First-principles data

BiPdTe in P213 by r²SCAN+rVV10 → vibrational entropy (50 K) 21.6 J/(mol K), vibrational entropy (100 K) 55.8 J/(mol K), vibrational entropy (200 K) 102.0 J/(mol K), vibrational entropy (298 K) 130.8 J/(mol K), vibrational entropy (600 K) 182.4 J/(mol K), vibrational entropy (1000 K) 220.5 J/(mol K)
HfGeS₃ in Pnma by r²SCAN+rVV10 → vibrational entropy (50 K) 22.0 J/(mol K), vibrational entropy (100 K) 55.5 J/(mol K), vibrational entropy (200 K) 115.0 J/(mol K), vibrational entropy (298 K) 158.5 J/(mol K), vibrational entropy (600 K) 241.0 J/(mol K), vibrational entropy (1000 K) 304.0 J/(mol K)
Cd₄Mn₅SbTe₈ in I4̄m2 by r²SCAN+rVV10, quasi-harmonic to first order, at constant pressure, with the electrons' part, if any → heat capacity at constant pressure at 300 K by r2SCAN 439 J/(mol K)
Ag5CuF6 in P-1 by r²SCAN → energy above hull 70 meV/atom, cohesive energy 3.15 eV/atom, states at Fermi level 0.20 per eV per atom, unenhanced Sommerfeld coefficient 5.6 mJ/(mol K²), density 7.14 g/cm³
KLaAu₂Sb₂ in P3̄m1 by r²SCAN+rVV10 → energy above hull 0.0 meV/atom, cohesive energy 3.90 eV/atom, states at Fermi level 0.15 per eV per atom, unenhanced Sommerfeld coefficient 2.10 mJ/(mol K²), density 7.88 g/cm³, formation energy with spin-orbit coupling -0.848 eV/atom
CoTe2 in C2/m by PBEsol+DMFT → electronic heat capacity coefficient γ 3.987 mJ/(mol K²) [expt.: CoTe2 (Pnnm): Sommerfeld coefficient = 12.45 mJ/(mol K²) (below 7 K, from the heat capacity, on a single crystal)]
SrRhCu in Imma by r²SCAN → energy above hull 15 meV/atom, cohesive energy 3.91 eV/atom, states at Fermi level 0.63 per eV per atom, unenhanced Sommerfeld coefficient 4.44 mJ/(mol K²), density 7.60 g/cm³
Y₄Nb₂Zn₃C₃ in C2/c by r²SCAN → energy above hull 65 meV/atom, cohesive energy 5.17 eV/atom, states at Fermi level 0.50 per eV per atom, unenhanced Sommerfeld coefficient 14.0 mJ/(mol K²), density 5.87 g/cm³
LaNi₂Ge₂ in I4/mmm by r²SCAN, harmonic, at constant volume → harmonic heat capacity at 298 K by r2SCAN 118.5 J/(mol K)
RuIr₃Co₂ in P1̄ by PBEsol+DMFT (remark: not the ground state) → electronic heat capacity coefficient γ 28.374 mJ/(mol K²)
ScTi₂Sn in Cmcm by r²SCAN → energy above hull 0.0 meV/atom, cohesive energy 4.61 eV/atom, states at Fermi level 0.63 per eV per atom, unenhanced Sommerfeld coefficient 5.96 mJ/(mol K²), density 5.25 g/cm³, formation energy with spin-orbit coupling -0.445 eV/atom
Y₄ScMg in P4/mmm by r²SCAN → energy above hull 45 meV/atom, cohesive energy 3.70 eV/atom, states at Fermi level 0.98 per eV per atom, unenhanced Sommerfeld coefficient 13.92 mJ/(mol K²), density 3.88 g/cm³
GdFeO3-type YVO₃ by r²SCAN+U → isochoric heat capacity (50 K) 10.0 J/(mol K), isochoric heat capacity (100 K) 33.5 J/(mol K), isochoric heat capacity (200 K) 74.5 J/(mol K), isochoric heat capacity (298 K) 95.5 J/(mol K), isochoric heat capacity (600 K) 116.0 J/(mol K), isochoric heat capacity (1000 K) 121.5 J/(mol K)
magnesium monosulfide (MgS) in P6₃mc, relaxed from P63mc by PBEsol → lowest optical phonon at the zone centre (negative if imaginary) 43.60 cm⁻¹, mean linear thermal expansion coefficient at 300 K 4.319 10⁻⁶/K, thermal expansion coefficient across the c axis at 300 K 4.399 10⁻⁶/K, thermal expansion coefficient along the c axis at 300 K 4.159 10⁻⁶/K, mean Grüneisen parameter at 300 K 0.468, heat capacity at constant pressure at 300 K 43.92 J/(mol K) [expt.: MgS (Fm-3m): heat capacity = 45.6 J/(mol K) (298 K); MgS (cubic, Fm-3m): linear thermal expansion coefficient = 14.6 10⁻⁶/K]
RhSnRuO₆ in P4₂nm by r²SCAN → energy above hull 73 meV/atom, cohesive energy 4.85 eV/atom, states at Fermi level 0.25 per eV per atom, unenhanced Sommerfeld coefficient 5.31 mJ/(mol K²), density 7.00 g/cm³, formation energy with spin-orbit coupling -1.287 eV/atom
Na₃FeO₃ in P2₁/c by r²SCAN+U → vibrational entropy (50 K) 8.4 J/(mol K), vibrational entropy (100 K) 39.2 J/(mol K), vibrational entropy (200 K) 107.1 J/(mol K), vibrational entropy (298 K) 161.0 J/(mol K), vibrational entropy (600 K) 270.9 J/(mol K), vibrational entropy (1000 K) 357.7 J/(mol K)